At the PBE level, cubic Al2CuAg (space group Fm-3m, No. 225) shows a V/N of 15 Å³/atom. At the r2SCAN level, WCo2P3 (space group P-6m2) shows an E_form of -0.5 eV per atom. According to LDA, rhombohedral ordered Sc0.5Al0.5N (space group R3m, No. 160) (uniaxial strain ∥ [1-100]: -0.8%) (remark: doubtful: the k-points may have missed a band edge, or a crossing of bands) has a CBM effective mass of 1.51 m0. According to r²SCAN+rVV10, monoclinic TaRbOF4 (space group C2/m, No. 12) has an E_form of -3.4 eV per atom. According to PBEsol, tetragonal AlPSe4 (space group I-4, No. 82) has a CBM effective mass of 0.53 m0. At the r²SCAN+rVV10 level, RbLaZnTe3 (space group Cmcm) shows a magnetization M of 0.0 μ_B/atom. At the PBE+D3(BJ) level, a 2D form of monoclinic ReMo3S5Te3 (space group Cm, No. 8) (number of layers: 1) shows a cleaving energy of 0.6 J/m^2. At the r2SCAN level, hexagonal NbRbS2 (space group P63/mmc, No. 194) shows a hot-electron cooling rate −dE/dt from polar LO-phonon emission of 0.390 eV/ps, a mean time between polar phonon emissions by a hot electron of 29.7 fs, a hot-electron mass of 0.600 m0, an energy relaxation rate of a hot hole from polar optical phonon (POP) scattering of 0.185 eV/ps, a polar LO-phonon emission time τem of hot holes of 53.3 fs and a m* of hot holes of 0.538 m0. At the PBE level, trigonal PdTe2 (space group P-3m1, No. 164) (uniaxial strain ∥ [11-20]: -1.5%) shows a V/N of 25 Å³/atom. In experiments on unstrained PdTe2 (P-3m1), the volume is 23.90 Å³/atom (113 K, diffraction). At the PBE+D3 level, zinc blende ZnO ((001)-plane biaxial strain: -1.2%) shows a lowest Γ-point phonon frequency excluding acoustic modes (imaginary reported as negative) of 415.4 1/cm. At the LDA level, cubic HfBr2 (space group Fm-3m, No. 225) (remark: doubtful) shows a mean carrier speed at the Fermi energy of 2.105 10⁵ m/s. At the r2SCAN level, trigonal Cu2YbLiP2 (space group P-3m1, No. 164) shows a D_calc of 6.92 g/cm^3, an energy relative to the most stable decomposition products of -52 meV atom⁻¹, a cohesive energy of the solid of 3.87 eV per atom and a DOS(EF) of 0.68 per eV per atom. At the r2SCAN level, trigonal Re5BC2 (space group P3m1, No. 156) shows an E_form of -0.1 eV per atom. At the r²SCAN+rVV10 level, LaPdBi2 (space group P4/nmm) shows a V/N of 27 Å³/atom. At the r²SCAN+rVV10 level, NaAlTe2 (space group I4/mcm) shows a static dielectric constant of 14. According to r2SCAN, YMgPd2 (space group Fm-3m) has a bulk modulus of 96 GPa. According to r2SCAN, rhombohedral MnCaN2 (space group R-3m, No. 166) has a D_calc of 4.72 g/cm^3, an energy relative to the most stable decomposition products of 21 meV atom⁻¹ and a cohesive energy of the solid of 4.58 eV per atom. At the PBE level, ZB InP (uniaxial strain ∥ [111]: -2.4%) shows a harmonic average of the effective mass of holes over crystal directions of 0.110 m0, an E_strained − E_unstrained of 4.882 meV atom⁻¹ and a longitudinal stress in uniaxial tension (+) or compression (−) of -2.439 GPa. Experiment gives unstrained InP (F-43m) a hole mass of 0.4 m_e (298 K). According to GW (G₀W₀@PBE), perovskite MgKF3 (space group Pm-3m, No. 221) ((001)-plane biaxial strain: +2.4%) has a calculated Eg (direct) of 11.43 eV. At the r2SCAN level, rhombohedral ZrSc2CaO6 (space group R3, No. 146) shows a D_calc of 4.21 g/cm^3, an energy relative to the most stable decomposition products of 40 meV atom⁻¹ and a cohesive energy of the solid of 6.97 eV per atom. At the HSE06 level, monoclinic Al2Ge2O7 (space group C2/m, No. 12) shows a calculated VBM–CBM gap of 5.0 eV. At the r2SCAN level, rhombohedral TaC (space group R-3m, No. 166) shows a D_calc of 14.45 g/cm^3, an energy relative to the most stable decomposition products of 57 meV atom⁻¹, a cohesive energy of the solid of 8.42 eV per atom and a DOS(EF) of 0.40 per eV per atom. In experiments on TaC (NaCl type, Fm-3m), the cohesive energy is 8.46 eV per atom. In experiments on TaC (fcc, Fm-3m), the density is 14.5 g/cm³. According to HSE06@PBE, Li2ZrN2 (space group P-3m1) (+1.6% biaxial strain in the (0001) plane, other dimensions held) has a calculated Eg (direct) of 3.814 eV. At the r²SCAN+rVV10 level, rhombohedral NaY4C2H (space group R-3m, No. 166) shows a magnetization M of 0.1 μ_B/atom. According to r²SCAN+SOC, orthorhombic Pd2Pt (space group Cmmm, No. 65) has a calculated VBM–CBM gap of 0.0 eV. At the r2SCAN level, TaTiW2 (space group P4/mmm) shows a density of electronic states g(E) within roughly 0.2 eV on either side of the Fermi level of 1.186 states/eV per atom, a mean carrier speed at the Fermi energy of 4.925 10⁵ m/s, a polycrystalline shear modulus in the Voigt-Reuss-Hill approximation of 64.80 GPa, a Young's modulus (Voigt–Reuss–Hill average) of 177.6 GPa, an elastic stiffness constant C11 of 315.3 GPa and an elastic stiffness constant C12 of 178.4 GPa. According to r2SCAN, monoclinic Hg2GeSe2S2 (space group P21, No. 4) has a magnetization M of 0.0 μ_B/atom. According to r2SCAN, tetragonal InPt5P (space group P4/mmm, No. 123) has a magnetization M of 0.0 μ_B/atom. At the r2SCAN level, NaFeS2 (space group R3) shows a V/N of 26 Å³/atom. In the lab, NaFeS2 (I222) shows a volume of 22.84 Å³/atom (diffraction). At the HSE06 level, orthorhombic SnCu2Tl2Se4 (space group C222, No. 21) shows a calculated smallest valence-to-conduction band separation at the same k-point of 1.31 eV and a D_calc of 6.68 g/cm^3. At the VASP (PBEsol with hybrid band edges) level, CuAlO2 doped with magnesium (10^15.7 atoms/cm³) and silver (10^16 atoms/cm³) at a growth temperature of 1100 °C, an anion share of 0.2 and a copper share of 0.9 shows a supersaturation in energy terms of -1.16 eV. At the r2SCAN level, cubic InPtNa2 (space group F-43m, No. 216) shows a D_calc of 7.55 g/cm^3, a cohesive energy of the solid of 2.86 eV per atom and a DOS(EF) of 0.412 per eV per atom.